{"compound": "Bi₄O₇", "space_group": "#2", "system": "free carriers (electrons)", "method": "r²SCAN with spin–orbit coupling", "highest power factor over relaxation time (300 K) [×10¹⁰ W/(m K² s)]": 5.3, "highest power factor over relaxation time (600 K) [×10¹⁰ W/(m K² s)]": 11, "highest power factor over relaxation time (900 K) [×10¹⁰ W/(m K² s)]": 13}
{"compound": "Ag₂Zn₂Al", "space_group": "#15", "system": "(111) face", "method": "r2SCAN", "work function [eV]": 4.33}
{"compound": "Y2Pt9Sn", "space_group": "P4/mmm", "method": "r2SCAN", "states at Fermi level with spin-orbit coupling [per eV per atom]": 0.59}
{"compound": "BiIn₂MoO₈", "space_group": "#65", "method": "r2SCAN", "mean Bader charge (Bi) [e]": 2.32, "mean Bader charge (In) [e]": 2.03, "mean Bader charge (Mo) [e]": 2.86, "mean Bader charge (O) [e]": -1.16}
{"compound": "AgCuHgSiSe₄", "space_group": "#82", "system": "F-on-Se substitution", "method": "HSE06", "transition level above valence band (+1/0) [eV]": 0.85, "transition level below conduction band (+1/0) [eV]": 0.00}
{"compound": "Y2Ni2Cu3", "space_group": "C2/m", "method": "r2SCAN", "permittivity at 633 nm (ε1)": -5.4, "permittivity at 633 nm (ε2)": 19}
{"compound": "cubic silicon nitride", "system": "(111)-plane biaxial strain: +1%", "method": "r2SCAN", "remark": "without LO-TO splitting", "highest zone-center phonon frequency [cm-1]": 958, "lab value": "unstrained Si3N4 (beta, P63/m): highest zone-centre phonon = 1045 cm⁻¹ (ceramic, 300 K, micro-Raman)"}
{"compound": "Zr₃N₄ (zirconium(IV) nitride)", "space_group": "#62", "method": "r2SCAN", "rms displacement at 298 K (Zr, a) [Å]": 0.066, "rms displacement at 298 K (Zr, b) [Å]": 0.061, "rms displacement at 298 K (Zr, c) [Å]": 0.061, "rms displacement at 298 K (N, a) [Å]": 0.072, "rms displacement at 298 K (N, b) [Å]": 0.067, "rms displacement at 298 K (N, c) [Å]": 0.069}